Simulation summary

HSE06+D3 run on Mg2BrI3 in Pm, #6, freestanding sheet, 3 layers thick finished: energy of cleavage = 0.14 J/m²
r2SCAN meta-GGA run on LiCa2Pt4Si3 in P-4m2, #115 finished: hyperbolic window width = 0.00 eV, interband ε2 averaged over 800–2500 nm = 36
r2SCAN meta-GGA run on Rb2SeBr4 in I4/mmm, #139 finished: lowest q = 0 optical phonon frequency ν_opt (minus sign if imaginary) = 27.24 1/cm, relative permittivity εr (electronic contribution, averaged over directions) = 3.188, direction-averaged n(0) = 1.786, optical anisotropy Δn (ne − no) = -0.370
r2SCAN meta-GGA run on Mn2NiPd5 in I4/mmm finished: principal component of the electric field gradient at the manganese site = 0.51 ×10²¹ V/m², Mn-site field-gradient asymmetry parameter = 0.79, size of the Mn NMR quadrupolar coupling CQ = 4.05 MHz, highest pure quadrupole resonance frequency of manganese = 1.11 MHz, principal component of the electric field gradient at the nickel site = 4.03 ×10²¹ V/m², Ni-site field-gradient asymmetry parameter = 0.00
r2SCAN meta-GGA run on K2SrP4O12 in I-4 finished: αe = 3.58, electron-polaron binding energy Eb = 169 meV, electron polaron mass = 1.2 m_e, Fröhlich electron-phonon coupling parameter for holes = 18.0, average longitudinal optical (LO) phonon energy = 45 meV
HSE06 + SOC run on KCu3Te2 in C2/m, #12, conduction electrons finished: thermoelectric power (TEP) at 900 K with doping of 1e+18 per cubic centimetre = -596 uV/K, thermoelectric power (TEP) at 900 K with doping of 1e+19 per cubic centimetre = -403 uV/K, thermoelectric power (TEP) at 900 K with doping of 1e+20 per cubic centimetre = -230 uV/K, thermoelectric power (TEP) at 900 K with doping of 1e+21 per cubic centimetre = -78 uV/K
DFT (PBEsol) run on BeHgZnSe3 in Imm2, #44 finished: atomic volume = 22.3 A^3/atom
harmonic phonons (r2SCAN+U, with PBEsol+U's Born charges) run on iron tungstate (FeWO4) in P-1, #2, element: O finished: lowest optical phonon frequency at Γ from r2SCAN+U (negative if imaginary) = 96 1/cm, r2SCAN+U maximum zone-center phonon frequency without the nonanalytic correction = 888 1/cm, wavenumber of the softest cell-doubling mode from r²SCAN+U (negative when imaginary) = 55 1/cm, wavenumber of the largest imaginary mode at the r²SCAN+U level (written as negative, 0 if absent) = 0 1/cm, phonon ω_max (r2SCAN+U) = 907 1/cm, average vibrational frequency from r2SCAN with a Hubbard U correction = 379 1/cm; vs observed: FeWO4 (P2/c): highest zone-centre phonon = 875 cm⁻¹ (Raman)
r2SCAN+rVV10 run on CsSb2S4 in P-1, #2 finished: VBM-referenced center of mass of the occupied S 3p partial DOS = -2.60 eV
r2SCAN meta-GGA run on CrSi2-type niobium digermanide, T = 300 K finished: phonon frequency below which 50% of the heat is carried = 85 1/cm, phonon frequency below which 90% of the heat is carried = 180 1/cm
r2SCAN+rVV10 run on Ca3NiSb3 in C2/m, #12 finished: g(EF) = 0.38 per eV per atom
r2SCAN+rVV10 with HSE06 band edges run on rhombohedral Al2O3 (0001) with a hexagonal CuI (10-10) overlayer finished: valence band offset Ev(CuI) − Ev(Al2O3) = 2.18 eV, conduction band offset Ec(CuI) − Ec(Al2O3) = -3.42 eV
r2SCAN meta-GGA run on KAsP2O8 in P-3 finished: convex hull distance ΔE_hull = 0.0 meV per atom, cohesive energy per atom = 4.82 eV per atom, crystallographic density Dx = 3.22 g/cc
r2SCAN meta-GGA run on Ti2Mo4Ga3C3 in C2/c finished: distance between the nearest molybdenum and carbon atoms = 2.10 Å, distance between the nearest titanium and carbon atoms = 2.11 Å, distance between the nearest molybdenum and gallium atoms = 2.75 Å
HSE06 hybrid DFT run on CaAg2SiSe4 in I222 finished: theoretical VBM–CBM gap = 1.02 eV
r2SCAN+rVV10 run on ZnV2Si21O48 in C2, #5 finished: atomic volume = 12.6 A^3/atom
r2SCAN + SOC run on Cu3Ta7O19 in P6_3/m, #176 (remark: The undoped crystal's own electrons and holes change the coefficient by 10 μV/K or more up to 10¹⁸ per cm³ at 900 K, and the second set's often at heavier doping and lower temperature too. Those values hang on the gap, and on giving electrons and holes the same relaxation time. r2SCAN usually makes a gap too narrow. In the DFT code and without spin-orbit coupling, HSE06 gives these bands a gap of 2.45 eV) finished: intrinsic Seebeck coefficient along the a axis at 900 K = -378 uV/K
r2SCAN meta-GGA run on Ba3CoMn2O9 in C2/m, #12 finished: critical temperature for antiferromagnetic order = 177 K, magnetic transition temperature (MFA) = 320 K, Curie–Weiss θ = -318 K, energy width of the spin-wave spectrum = 67 meV
r2SCAN meta-GGA run on MoFe2Pt9 in P4/mmm, #123 finished: absolute local spin moment on Mo including SOC = 0.59 μB, absolute local spin moment on Fe including SOC = 3.57 μB, total spin magnetic moment with spin-orbit coupling = 0.67 μB per formula unit
r2SCAN+U run on ZnW2O6 in Cc, #9 finished: conduction-band effective mass at 6° from the c axis = 1.8 m_e, electron effective mass along b = 2.1 m_e, me* (6° from a*) = 2.8 m_e
HISS run on BaGeP2 in I-42d, (110) surface, 20.3 Å film finished: valence band maximum below the vacuum level = 4.24 eV
r2SCAN+rVV10 with HSE06 band edges run on SrNb2O6 (010) with a Ge (110) overlayer finished: valence band offset Ev(Ge) − Ev(SrNb2O6) = 4.28 eV, conduction band offset Ec(Ge) − Ec(SrNb2O6) = 0.444 eV
r2SCAN meta-GGA run on MnCu2Ag in Fm-3m, #225 finished: crystallographic density Dx = 8.68 g/cc, energy relative to competing phases = 120 meV per atom, cohesive energy per atom = 3.40 eV per atom, DOS at the Fermi level = 0.32 per eV per atom
r2SCAN meta-GGA run on KLiBiF6 in P-31c, #163 finished: size of the Li NMR quadrupolar coupling CQ = 0.040 MHz, highest pure quadrupole resonance frequency of lithium = 0.020 MHz, principal component of the electric field gradient at the bismuth site = 8.40 ×10²¹ V/m², Bi-site field-gradient asymmetry parameter = 0.00, size of the Bi NMR quadrupolar coupling CQ = 85.7 MHz, highest pure quadrupole resonance frequency of bismuth = 14.3 MHz
r2SCAN+U run on Pu2ClF4 in R-3m, #166 finished: ρλ product along the least favorable axis = 431 ×10⁻¹⁶ Ω m², transport spin polarisation = 100 %
Slack's formula on r2SCAN's elastic constants run on La3CuSnSe7 in P6_3, #173 finished: phonon thermal conductivity at T = 300 K (Slack model) = 1.3 W/(m K)
r2SCAN+rVV10 run on Y4Bi2SbSe in P2/m finished: CIE 1976 lightness = 67, a* value = 1, CIELAB b* (+ yellow, − blue) = -1, chroma C* = 1
DFT (PBEsol) run on C2H4O2SSe in Pc, #7 finished: me* = 1.14 m_e
r2SCAN+rVV10 run on AlZrMoS5 in R3m, #160 finished: crystallographic density Dx = 3.97 g/cc, energy relative to competing phases = 26 meV per atom, cohesive energy per atom = 5.22 eV per atom, DOS at the Fermi level = 0.26 per eV per atom
r2SCAN+rVV10 with HSE06 band edges run on R-3c LaAlO3(10-14) on Pnnm InS(100) finished: valence band offset Ev(LaAlO3) − Ev(InS) = -1.41 eV, conduction band offset Ec(LaAlO3) − Ec(InS) = 1.94 eV
r2SCAN meta-GGA run on MgMnCoPt in P42/mmc finished: net magnetization = 1.33 μ_B/atom
r2SCAN + SOC run on PbBi2Ta2O9 in Cmcm, #63 finished: valence-band spin splitting = 0.00 meV, valence-band spin-splitting coefficient α = 0.00 eV Å, SOC-induced conduction-band spin splitting = 0.00 meV, conduction band spin splitting parameter αc = 0.00 eV Å